We ran r2SCAN meta-GGA on Mg2In2Sn [C2/c] and found that its spectral extent of optical hyperbolicity is 0.00 eV and its mean imaginary part of the interband dielectric function from 800 to 2500 nm is 57. When Al2MgSb2Te2Zn [P21] is calculated with r2SCAN meta-GGA, the calculated smallest direct band-gap energy E_g,dir is 2.00 eV. When B2Na4O5 [C2/c] (at 300 K) is calculated with r2SCAN meta-GGA, the lattice thermal conductivity κ_L is 2.1 W/mK, the lattice thermal conductivity κ_l in the absence of isotopic disorder is 2.1 W/mK, the κ_ph with boundary scattering for 100 nm grains is 1.9 W/mK, the lattice component of thermal diffusivity is 0.80 mm²/s, the isochoric heat capacity per unit volume is 2.61 MJ/(m³ K) and the mode-heat-capacity-weighted average anharmonic linewidth as a percentage of frequency is 4.1. When AsBr5Cs2 [I4mm] is calculated with r²SCAN+rVV10, the shortest As–Br bond length is 2.37 Å and the shortest Cs–Br bond length is 3.71 Å. When AgNbO6U [P-31c] is calculated with r2SCAN meta-GGA, the ΔE_hull is 53 meV per atom, the E_coh is 6.08 eV/atom, the mass per unit volume is 6.90 g/cm³ and the spin-orbit-corrected formation energy per atom is -2.577 eV/atom. We ran DFT (PBEsol) on LaRhSn3 [I4mm] and found that its electron-phonon resistivity at 300 K is 29.8 μΩ·cm. When Li2MgO6Pt2 [C2/m] is calculated with r²SCAN shifted to the HSE06 gap, the long-wavelength limit of the optical refractive index n_∞ is 2.21, the ion-clamped dielectric constant is 4.89, the refractive index at a wavelength of 589 nm is 2.29, the optical anisotropy Δn in the long-wavelength limit is 0.269, the double refraction for 589 nm light is 0.304 and the V-number is 21. We ran HSE06 hybrid DFT on B14MgMn [Imma] and found that its calculated smallest direct band-gap energy E_g,dir is 0.75 eV. We ran r2SCAN meta-GGA on Ce2N4Np [Pbam] and found that its D(E_F) with spin-orbit interaction is 0.50 per eV per atom. We ran r2SCAN meta-GGA on NiRh7 [Fm-3m] and found that its Ni 3d contribution to N(E_F) in states per eV per Ni atom is 0.78 and its Rh 4d contribution to N(E_F) in states per eV per Rh atom is 1.05. We ran r²SCAN+rVV10 on C3H11NO7P2Zn [P-1] and found that its C 2p orbital occupancy per atom is 3.2, its centroid of the occupied C 2p PDOS (E_VBM = 0) is -4.36 eV, its P 3p orbital occupancy per atom is 1.3, its centroid of the occupied P 3p PDOS (E_VBM = 0) is -4.83 eV, its O 2p orbital occupancy per atom is 5.1 and its centroid of the occupied O 2p PDOS (E_VBM = 0) is -2.69 eV. When AsFO4Th [C2/m] (at 300 K) is calculated with r2SCAN meta-GGA, the 50% thermal conductivity accumulation frequency is 45 cm-1. In the lab, SeZn (F-43m) shows a volume of 22.55 Å³/atom (diffraction). When SeZn [P42/mnm] is calculated with PET-OMAD-S (machine-learned potential), the average volume per atom is 23.5 Å^3/atom. When Ga2SiSe [I-42d] (at 600 K) is calculated with r2SCAN meta-GGA, the 100 × F_cubic/F_harmonic at classical thermal displacements is 25, the percent of heat-carrying phonon scattering due to four-phonon processes is 17 and the percentage contribution of tunneling to thermal conductivity is 4. We ran r2SCAN meta-GGA on the (101) face of MgPdSn [Pnma] and found that its surface energy σ is 0.89 J m-2. We ran SevenNet-l3i5 (machine-learned potential) on AlCOY [R-3m] (-2.4% uniaxial strain along [11-20], other dimensions held) and found that its E(ε) − E(0) is 7.069 meV per atom and its axial stress under uniaxial loading (tensile positive) is -7.089 GPa. When MgAg3Au4 [I4/mmm] is calculated with r2SCAN meta-GGA, the unscreened Drude plasma energy is 8.05 eV, the lowest principal unscreened plasma frequency is 7.50 eV, the LSPR quality factor −ε′/ε″ (λ = 633 nm) is 2.6, the solar-weighted absorptance of an optically thick sample is 18 %, the light transmittance τ_v of a 10 nm layer is 46 % and the spectral extent of optical hyperbolicity is 0.00 eV. We ran HSE06 hybrid DFT on the Sn–H complex (Sn_Ge–H_i) in zinc-blende Si0.5Ge0.5 [F-43m] (an ordered alloy) (remark: Sn_Ge–H_i(+1) can rearrange into a lower defect; Sn_Ge(0) can rearrange into a lower defect) and found that its complex binding energy (Fermi energy at the valence band edge, > 0 is attractive) is 0.02 eV. When Ag4Sb4Sr3 [Immm] is calculated with r²SCAN+rVV10, the elastic stiffness constant C44 is 30.5 GPa, the elastic stiffness constant C55 is 25.6 GPa and the elastic stiffness constant C66 is 39.4 GPa. We ran r2SCAN meta-GGA on Cu2Mg3Sr2 [C2/m] and found that its CIELAB lightness is 87, its CIELAB a* is -1, its b* is 4 and its CIE 1976 a,b chroma is 4. We ran r2SCAN meta-GGA on Fe5PdRh4 [P4/mmm] and found that its real part of the dielectric constant at a wavelength of 633 nm is 6.2 and its ε″(633 nm) is 28. We ran r2SCAN meta-GGA on CuGa4PtSc2 [Amm2] and found that its interband contribution to ε_2 at 3 eV is 15 and its interband contribution to ε_2 at 5 eV is 10. Measurements on Li2AgSb (F-43m) find a volume of 17.83 Å³/atom (diffraction). We ran PET-MAD-S 1.6 (machine-learned potential) on Li2AgSb [F-43m] and found that its average volume per atom is 18.1 Å^3/atom. We ran r2SCAN meta-GGA on Y3Cu4Ga4 [Immm] and found that its CIELAB lightness is 73, its CIELAB a* is 3, its b* is 0.00 and its CIE 1976 a,b chroma is 3. When Ba3OSb [Pm-3m] is calculated with r²SCAN+rVV10, the elastic stiffness constant C11 is 85.1 GPa, the elastic stiffness constant C12 is 27.2 GPa and the elastic stiffness constant C44 is 24.2 GPa. We ran r2SCAN meta-GGA on Mg3Ir4Ga4 [Immm] and found that its mean Mg Bader volume is 5.5 Å³, its mean Ir Bader volume is 25.7 Å³ and its mean Ga Bader volume is 14.1 Å³. When GaS2 [P-1] is calculated with r²SCAN + spin-orbit coupling (remark: The undoped crystal's own electrons and holes change the coefficient by 10 μV/K or more up to 10¹⁸ per cm³ at 900 K, and the second set's often at heavier doping and lower temperature too. Those values hang on the gap, and on giving electrons and holes the same relaxation time. r2SCAN usually makes a gap too narrow. HSE06 gives these bands a gap of 2.16 eV), the intrinsic Seebeck coefficient along the direction of highest electrical conductivity at 900 K is -726 μV/K, the Seebeck coefficient S of the undoped material at 900 K along the axis of second-highest conductivity is -605 μV/K and the Seebeck coefficient α without doping (third most conductive axis, T = 900 K) is -319 μV/K. We ran r2SCAN meta-GGA on Au4CaMg [P6/mmm] and found that its real part of the dielectric constant at a wavelength of 633 nm is -8.8 and its ε″(633 nm) is 9.0. When YAg2In [P63/mmc] is calculated with r2SCAN meta-GGA, the volume-normalized absorption cross section of a small nanosphere in water (400–700 nm) is 18 μm²/μm³ and the volume-normalized absorption cross section of a small nanosphere in water (700–1350 nm) is 9.6 μm²/μm³. We ran r²SCAN+rVV10 on Al3B4W4 [Immm] and found that its mass per unit volume is 11.38 g/cm³, its decomposition energy ΔE_d (compound minus competing phases) is 88 meV per atom, its E_coh is 6.62 eV/atom and its D(E_F) is 0.27 per eV per atom. We ran r2SCAN meta-GGA on Al5Ba2InSr3 [P-6m2] and found that its λ at the reflectance dip is 440 nm and its reflectance at the dip is 47 %. We ran PBEsol+D3(BJ) on CdKP [P63/mmc] and found that its orientationally averaged effective hole mass (harmonic average) is 0.109 m_0, its shear modulus (VRH average) is 25.77 GPa, its E_Hill is 62.84 GPa, its elastic stiffness coefficient c11 is 115.2 GPa and its elastic stiffness coefficient c12 is 43.18 GPa.